Calculated properties

DFT (LDA) run on Mn2PtPdNi2 (P4/mmm) finished: N(E) within ~0.2 eV of EF = 1.339 states/eV per atom, spin polarization near EF = 7.71 %, maximum spin magnetic moment on a single atom = 3.223 μB, M_orb for the most magnetic atomic species = 0.014 μB
PET-OMat-S (machine-learned potential) run on Cr3Al2C2 (Cmmm) (remark: not the ground state) finished: cell volume per atom = 11.2 Å3/atom
r2SCAN with HSE06 band edges run on scheelite-type calcium molybdenum oxide, Tb on the Ca site, in the growth that favours it most (remark: further charges may be stable) finished: formation energy in the +1 charge state with the Fermi level at the valence band maximum = -3.72 eV, formation energy in the 0 charge state with the Fermi level at the valence band maximum = 0.05 eV
DFT (r2SCAN) run on HfCoSi (Pnma), Pd substituting for Co, 1 in 8 finished: energy of substitution = -0.17 eV
r2SCAN+rVV10 run on Bi2SnTe4 (R-3m) (remark: without LO-TO splitting) finished: highest Γ-point phonon frequency = 143 cm-1 [measured: highest zone-centre phonon 131 cm⁻¹ (single crystal, Raman at 514 nm)]
DFT-PBEsol run on BaLaAlTiO6 (P4bm) finished: bulk modulus B = 187 GPa
DFT (r2SCAN) run on TiNb3N4 (Pm-3m) finished: elastic tensor component C11 = 665 GPa, elastic tensor component C12 = 146 GPa, elastic tensor component C44 = 99.2 GPa
r2SCAN+rVV10 shifted to the HSE06 gap run on low-temperature orthorhombic ammonia borane (amminetrihydridoboron) finished: direct absorption edge (α = 1 μm⁻¹) = 7.70 eV, calculated energy difference ΔE (absorption onset minus band gap) = 0.28 eV, direct absorption edge (α = 10 μm⁻¹) = 8.11 eV, coefficient of direct absorption for 589 nm light = 0.00 per μm, theoretical maximum power conversion efficiency of a 0.5 μm thick solar cell from direct absorption = 0.0 %
DFT (r2SCAN) run on SrLaIr (P2_1/m) finished: La 5d PDOS per atom integrated over occupied states = 2.2, centroid of the occupied La 5d PDOS (EF = 0) = -2.14 eV, La 4f PDOS per atom integrated over occupied states = 0.2, centroid of the occupied La 4f PDOS (EF = 0) = -2.04 eV, Ir 5d PDOS per atom integrated over occupied states = 8.3, centroid of the occupied Ir 5d PDOS (EF = 0) = -2.20 eV
DFT (r2SCAN) run on Pt2NiCuAl6 (Amm2) finished: cell volume per atom = 13.9 Å3/atom
DFT (r2SCAN) run on Fe5Al (C2/m) finished: elastic tensor component C46 = 20.7 GPa
DFT-PBEsol run on ordered MgS0.5Se0.5 (P-4m2), +0.5% biaxial strain in the (100) plane finished: cell volume per atom = 24.4 Å3/atom
DFT (r2SCAN) run on CuTe contact on GaP(110) finished: interfacial energy per unit area (γ_int) = 0.54 J/m²
DFT (r2SCAN) run on CaCuAlGe2 (I-4m2) finished: product of resistivity and electron mean free path along the least favourable axis = 20.4 ×10⁻¹⁶ Ω m²
DFT (r2SCAN) run on Zr3InN (Cmcm) finished: bulk modulus B = 135 GPa
DFT (r2SCAN) run on NbWB(011) surface (Fmmm) finished: E_surf = 3.29 J/m²
Boltzmann equation in the hybrid HSE06 run on W2MoO9 (P2), temperature: 300 finished: average κL at 300 K (HSE06, BTE) = 4.93 W/mK, min. principal κL (300 K, BTE, HSE06) = 3.38 W/mK, κph anisotropy ratio (max/min, 300 K, HSE06-BTE) = 2.35, HSE06-BTE average phonon linewidth normalized by frequency at 300 K = 1.96 %, relative coherence contribution to the lattice thermal conductivity at 300 K (BTE, HSE06) = 10.08 %
DFT-PBEsol run on MoAs2 (molybdenum diarsenide) (C2/m) finished: cell volume per atom = 16.6 Å3/atom [measured: MoAs2 (C2): volume 16.77 Å³/atom (diffraction)]
r2SCAN+U run on Li2UO3 (Cmmm) finished: avg. Bader vol. (Li) = 3.4 Å^3, avg. Bader vol. (U) = 17.6 Å^3, avg. Bader vol. (O) = 17.5 Å^3
DFT (r2SCAN) run on La2AgZn3Al4 (P-4m2) finished: La 5d PDOS at EF (states/eV/La atom) = 0.71, La 4f PDOS at EF (states/eV/La atom) = 0.069, Ag 4d PDOS at EF (states/eV/Ag atom) = 0.066, Zn 3d PDOS at EF (states/eV/Zn atom) = 0.013, Al 3p PDOS at EF (states/eV/Al atom) = 0.32
hybrid DFT (HSE06) run on Y4InSeS2 (I-4m2) finished: polycrystalline longitudinal elastic wave velocity vl = 5.101 km s⁻¹, polycrystalline shear wave velocity = 2.963 km s⁻¹, Debye temperature (elastic) = 339.4 K
r2SCAN+U run on SrNiF4 (Cmcm) finished: Ni 3d PDOS per atom integrated over occupied states = 8.1, band center ε_3d − E_VBM of occupied Ni states = -1.40 eV, F 2p PDOS per atom integrated over occupied states = 5.8, band center ε_2p − E_VBM of occupied F states = -2.83 eV
r2SCAN+rVV10 run on Imm2 Cu2GeTe3(101) on Pmn21 Cu2CdSiSe4(110) (remark: this method failed a lab check: work of separation) finished: ideal work of separation (W_sep) = 0.44 J/m²
DFT (r2SCAN) run on La3RuIn (P6_3/mmc) finished: width of the hyperbolic region = 0.00 eV, mean imaginary part of the interband dielectric function from 800 to 2500 nm = 46
r2SCAN+rVV10 run on AgBiSn2Te4 (P2/m) finished: average Ag Bader charge = 0.24 e, average Bi Bader charge = 0.70 e, average Sn Bader charge = 0.69 e, average Te Bader charge = -0.58 e
DFT (r2SCAN) run on MnRuRh4 (P4/mmm) finished: avg. Bader vol. (Mn) = 10.2 Å^3, avg. Bader vol. (Ru) = 13.4 Å^3, avg. Bader vol. (Rh) = 14.5 Å^3
DFT-PBEsol run on Zr3Sc2Zn (P4/mmm) finished: N(E) within ~0.2 eV of EF = 1.131 states/eV per atom, Hill shear modulus = 35.39 GPa, Young's modulus (Voigt–Reuss–Hill average) = 93.05 GPa, elastic tensor component C11 = 126.3 GPa, elastic tensor component C12 = 50.74 GPa, elastic tensor component C13 = 72.21 GPa
Stillinger-Weber (force field) run on Hg2Zn4SeTe5 (P3m1) (remark: without LO-TO splitting) finished: highest Γ-point phonon frequency = 290 cm-1
DFT (r2SCAN) run on ordered BaSr1.5Ca0.5MgSi2O8 (Pm) finished: largest purely electronic Pockels coefficient rel = 0.05 pm/V
r2SCAN+DMFT at 600 K with a fixed double counting, paramagnetic run on YReFe11 (Imm2) finished: calculated paramagnetic-phase band gap from dynamical mean-field theory = 0.0 eV, largest equal-time local moment along one axis in DMFT = 2.35 μB, largest dynamically screened local magnetic moment along a single axis in the paramagnetic phase (DMFT) = 1.67 μB
DFT (r2SCAN) run on BaAu2Ga (Pnma) finished: real part ε1 of the complex permittivity for 633 nm light = -1.8, imaginary part of the dielectric constant at a wavelength of 633 nm = 16
r2SCAN+rVV10 run on Cd4GeSe6 (Cc) finished: electron effective mass for density of states calculations = 0.17 m_e, NC (300 K) = 1.8e+18 per cm³, energy of the next conduction band above the lowest one = 0.63 eV, effective hole mass = 1.0 m_e, valence band DOS mass = 1.1 m_e, effective valence band density of states (300 K) = 3e+19 per cm³